By experiment, one obtains for MnCO3 (R-3c, calcite type, 298.15 K) a formation enthalpy of -892 kJ/mol.
Measurements on CeSn3 (Pm-3m, powder) yield a formation enthalpy of -234.4 kJ/mol.
By experiment, one obtains for LiH2N (I-4, powder) a formation enthalpy of -186.3 kJ/mol.
Measurements on AlNi (Pm-3m, by oxide melt solution calorimetry) yield a formation enthalpy of -120 kJ/mol.
Measurements on PrH2 (Fm-3m) yield a formation enthalpy of -207.9 kJ/mol.
Measurements on ScCl3 (R-3, 298 K) yield a formation enthalpy of -930 kJ/mol.
By experiment, one obtains for CuBr (F-43m, at 298 K, by solution calorimetry) a formation enthalpy of -106 kJ/mol.
By experiment, one obtains for Mg2Cu (Fddd) a formation enthalpy of -28.65 kJ/mol.